Compound, Space group, Case, Theory, Result, measured
marcasite-type FeSe2, "Pnnm, #58", uniaxial strain ∥ [001]: +1%, DFT (PBEsol), a-axis length 4.707 Å; unit cell dimension b 5.689 Å; cell parameter along the c axis 3.584 Å; density ρ 7.397 g cm⁻³; mean nearest-neighbour distance 2.329 Å; shortest center-to-vertex distance in the Se coordination polyhedron 2.329 Å, "FeSe2 (Pnnm): a = 4.783, b = 5.777, c = 3.579 Å (50 K, diffraction, on the paper's own axes); unstrained FeSe2 (ferroselite, Pnnm): density 7.134 g/cm³ (298 K, X-ray cell volume)"
Li2GeO3, "Cmc2_1, #36", -, DFT (PBEsol), a-axis length 9.612 Å; unit cell dimension b 5.464 Å; cell parameter along the c axis 4.855 Å; density ρ 3.504 g cm⁻³; mean nearest-neighbour distance 1.809 Å; mean interatomic distance between germanium and its 4 nearest neighbouring atoms 1.777 Å, "a = 9.634, b = 5.481, c = 4.843 Å (diffraction, on the paper's own axes), density 3.53 g/cm³ (orthorhombic)"